fluorite-type CoSi2: calculated and measured properties

Resistivity at 300 K: calculated: DFT (r2SCAN) 8.95 μΩ cm; DFT-PBEsol 9.082 μΩ cm; phonons alone in r2SCAN, at 300 K 9.01 μΩ cm | lab: 17.25 μΩ cm
C44: calculated: DFT-PBE 85.53 GPa; SOGGA11 78.16 GPa; DFT (r2SCAN) 101.5 GPa; vdW-DF-cx 87.67 GPa; MACE-MPA-0 (machine-learned potential) 117.6 GPa; PW91 82.66 GPa; revPBE 81.53 GPa; GFN1-xTB (tight binding) 52.49 GPa; DFT-PBEsol 93.59 GPa; SCAN 81.14 GPa; WC 92.21 GPa; PET-MAD-S 1.6 (machine-learned potential) 81.97 GPa; PET-OMAD-S (machine-learned potential) 101.8 GPa; DFT (LDA) 96.89 GPa | lab: 84 GPa (single crystal, 298 K, ultrasonic)
Cohesive energy: calculated: r2SCAN+rVV10 5.29 eV/atom; the RPA on formation and cohesion (on r2SCAN's orbitals) 4.7 eV/atom; RPA, on the r2SCAN structure 4.7 eV/atom; DFT-PBE 5.18 eV/atom; the RPA on formation and cohesion (on PBEsol's orbitals) 4.67 eV/atom; DFT (r2SCAN) 5.09 eV/atom | lab: 341.1 kcal/mol, or 4.931 eV per atom (latent heat of sublimation)
Heat capacity at 300 K: calculated: DFT-PBEsol 64.62 J/(K mol CoSi2); r2SCAN, quasi-harmonic to first order, at constant pressure, with the electrons' part, if any 64.8 J/(K mol CoSi2); PET-OMAD-S (machine-learned potential) 63.69 J/(K mol CoSi2); first-order quasi-harmonic phonons in HSE06 (with r2SCAN's k-mesh correction) 64.5 J/(K mol CoSi2); DFT (r2SCAN) 64.23 J/(K mol CoSi2) | lab: 15.62 cal/(mol K) (heat capacity, 293 K)
Superconducting temperature: calculated: isotropic Eliashberg theory in r2SCAN 0.4 K; r2SCAN, by McMillan's formula 0.48 K; isotropic Eliashberg theory in PBEsol 0.3 K; DFT (r2SCAN) 0.4 K; r2SCAN, by Allen and Dynes formula 0.49 K; anisotropic Eliashberg theory in PBEsol 0.4 K | lab: 1.22 K
Volume: calculated: vdW-DF3-opt2 12.71 Å³/atom; DFT (LDA) 12.31 Å³/atom; revTPSS 12.43 Å³/atom; r2SCAN+D4 12.4 Å³/atom; PBE0 12.36 Å³/atom; hybrid DFT (HSE06) 12.38 Å³/atom; DFT-PBEsol 12.49 Å³/atom; MACE-MPA-0 (machine-learned potential) 12.97 Å³/atom; BEEF-vdW 12.84 Å³/atom; DFT-PBE 12.83 Å³/atom; PET-OMATPES (a learned potential that was trained on r2SCAN), at its own relaxed structure and not DFT's 12.51 Å³/atom; HSE06+D3 11.96 Å³/atom; MS2 12.55 Å³/atom; rev-vdW-DF2 12.74 Å³/atom | lab: 12.87 Å³/atom (diffraction)
Formation energy: calculated: DFT (r2SCAN) -0.401 eV/atom; PBE0 -0.269 eV/atom; vdW-DF-cx -0.514 eV/atom; hybrid DFT (HSE06) -0.324 eV/atom; DFT-PBE -0.466 eV/atom; DFT (LDA) -0.612 eV/atom; r2SCAN-L -0.34 eV/atom; LAK -0.132 eV/atom; r2SCAN+D4 -0.438 eV/atom; BEEF-vdW, with its ensemble's spread -0.388 eV/atom; B3LYP -0.103 eV/atom; MS2 -0.229 eV/atom; DFT-PBEsol -0.581 eV/atom; revPBE -0.431 eV/atom | lab: -99 kJ/mol, or -0.342 eV/atom (formation enthalpy, 298 K); -23.6 kcal/mol, or -0.341 eV/atom (formation enthalpy, CaF2 type, 298 K); -100 kJ/mol, or -0.36 eV/atom (formation enthalpy); -24.6 kcal/mol, or -0.356 eV/atom (formation enthalpy, 298 K)
Melting point: calculated: PET-OMat, by thermodynamic integration, by a universal potential 1655 K; DFT (r2SCAN) 1901 K | lab: 1327 °C, or 1600 K (CaF2 type); 1599 K; 1325 °C, or 1598 K
Debye temperature: calculated: GFN1-xTB (tight binding) 428.2 K; DFT (LDA) 561 K; revPBE 517 K; hybrid DFT (HSE06) 543 K; r2SCANh 570 K; PET-MAD-S 1.6 (machine-learned potential) 502.4 K; DFT-PBEsol 545.8 K; HSEsol 559 K; DFT (r2SCAN) 564 K; MS2 478 K; revPBE+D3 553 K; DFT-PBE 519.7 K; rev-vdW-DF2 524 K; optB88-vdW 505.9 K | lab: 520 K (calorimetric, low-temperature specific heat); 510 K
Plasma energy: calculated: r2SCAN, from the optical spectrum 6.55 eV; AM05 6.471 eV; DFT-PBE 6.337 eV; DFT-PBEsol 6.467 eV; RPBE 6.296 eV; DFT (r2SCAN) 6.55 eV; r2SCAN+rVV10 6.567 eV; r2SCAN, from the Fermi surface 6.54 eV; DFT (LDA) 6.563 eV | lab: 5.8 eV (optical)